{"compound": "ScMoO4", "space_group": "C2/m", "method": "DFT-HSE06", "theoretical band gap [eV]": 1.64}
{"compound": "alpha-lead fluoride", "method": "DFT-HSE06", "theoretical band gap [eV]": 5.05, "experimental value": "PbF2 (Fm-3m): band gap 5.84 eV (298 K, reflectance)"}
{"compound": "PdAu₂O₄", "space_group": "I4₁/a", "method": "DFT-HSE06", "theoretical band gap [eV]": 1.16}
{"compound": "ZrSiC₂", "space_group": "R3m", "system": "uniaxial ε_[0001] = +2.25%, ε_⊥ = 0", "method": "GW (G0W0@PBEsol)", "theoretical band gap [eV]": 1.33}
{"compound": "Cs₃PO₄ (cesium phosphate)", "space_group": "P2₁/m", "method": "evGW0", "theoretical band gap [eV]": 6.86}
{"compound": "Cs₂EuI₄", "space_group": "I4/mmm", "method": "DFT-r2SCAN", "theoretical band gap [eV]": 1.40}
{"compound": "cubic titanium trialuminide", "method": "LAK", "theoretical band gap [eV]": 0.00, "experimental value": "TiAl3 (phase not stated): band gap 0 eV (metallic, no gap)"}
{"compound": "ordered AuBr₀.₅I₀.₅", "space_group": "Amm2", "system": "fixed Au₂ClI cell", "method": "r2SCAN+rVV10", "theoretical band gap [eV]": 0.00}
{"compound": "antiferroelectric sodium cyanide", "method": "DFT-HSE06", "theoretical band gap [eV]": 6.85}
{"compound": "beta-PbO", "space_group": "Pbcm", "method": "r2SCAN+rVV10", "theoretical band gap [eV]": 2.43, "experimental value": "band gap 2.7 eV (at an unstated temperature)"}
{"compound": "ordered Al₀.₅In₀.₅", "space_group": "P4/mmm", "method": "DFT-PBE", "theoretical band gap [eV]": 0.00}
{"compound": "CeY₂Si₂", "space_group": "P4/mbm", "method": "DFT-PBE", "theoretical band gap [eV]": 0.00}
{"compound": "GeAs₂Te₄", "space_group": "R3m", "method": "DFT-HSE06", "theoretical band gap [eV]": 0.05}
{"compound": "NaSbF₆ (sodium hexafluoroantimonate)", "space_group": "Fm-3m", "method": "BLYP", "theoretical band gap [eV]": 5.24}
{"compound": "ordered Zr₀.₅Ti₀.₅N", "space_group": "Cmmm", "system": "biaxial ε_∥ = -0.5%, (010) plane", "method": "DFT-PBEsol", "theoretical band gap [eV]": 0.00}
{"compound": "La4O4(SO4)S", "space_group": "C2", "method": "DFT-r2SCAN", "theoretical band gap [eV]": 3.38}
{"compound": "zinc-blende aluminum arsenide", "system": "pressurized to 6 GPa", "method": "DFT (LDA)", "theoretical band gap [eV]": 1.25, "experimental value": "AlAs (F-43m) at ambient pressure: band gap 2.16 eV (approximate)"}
{"compound": "SrZrO₃ (strontium zirconate)", "space_group": "Imma", "system": "biaxial ε_∥ = -0.8%, (001) plane", "method": "DFT-PBE", "theoretical band gap [eV]": 3.58}
{"compound": "Si2GeSn", "space_group": "P-4m2", "system": "-1.5% biaxial strain in the (001) plane, other dimensions held", "method": "DFT-PBE", "theoretical band gap [eV]": 0.16}
{"compound": "Cs2YInH6", "space_group": "Fm-3m", "method": "DFT-r2SCAN", "theoretical band gap [eV]": 1.41}
{"compound": "K₂CuSb", "space_group": "Cmcm", "system": "biaxial ε_∥ = -2%, (001) plane", "method": "PBE0", "theoretical band gap [eV]": 2.36}
{"compound": "ZnO", "space_group": "F-43m", "system": "at 10 GPa", "method": "GW (G0W0@PBEsol)", "theoretical band gap [eV]": 2.00, "experimental value": "ZnO (zinc blende, F-43m) at ambient pressure: band gap 3.27 eV"}
{"compound": "Ba₃Bi₂TeO₉", "space_group": "C2", "method": "DD-r2SCANH with spin-orbit coupling", "theoretical band gap [eV]": 2.35}
{"compound": "Tl₂PtBr₄", "space_group": "I4/m", "method": "DFT-HSE06", "theoretical band gap [eV]": 2.16}
{"compound": "schafarzikite-type zinc antimonite", "method": "DFT-HSE06", "theoretical band gap [eV]": 3.55}
{"compound": "wurtzite zinc sulfide", "system": "biaxial ε_∥ = +1%, (0001) plane", "method": "DFT-HSE06", "theoretical band gap [eV]": 3.54, "experimental value": "unstrained ZnS (2H, P63mc): band gap 3.91 eV (2 K, gap at Gamma)"}
{"compound": "Cs2CaGeBr6", "space_group": "R-3", "method": "DFT-HSE06", "theoretical band gap [eV]": 4.06}
{"compound": "La₄Ti₃O₁₂", "space_group": "R-3", "system": "biaxial ε_∥ = -2.25%, (0001) plane", "method": "DFT-PBEsol", "theoretical band gap [eV]": 3.09, "experimental value": "La4Ti3O12 (R-3): optical gap 3.9 eV (at an unstated temperature, from a diffuse-reflectance Tauc plot, on a powder)"}
{"compound": "PbCl2-type barium bromide chloride", "space_group": "Pnma", "method": "DFT-HSE06", "theoretical band gap [eV]": 5.64}
{"compound": "rhombohedral barium bismuthate", "method": "DFT-HSE06", "theoretical band gap [eV]": 0.76}
{"compound": "ordered Cd₀.₅Zn₀.₅S", "space_group": "I-42d", "method": "DFT-HSE06", "theoretical band gap [eV]": 2.64}
{"compound": "Ba4CaTl2Sb", "space_group": "I4/mcm", "method": "r2SCAN+rVV10", "theoretical band gap [eV]": 0.00}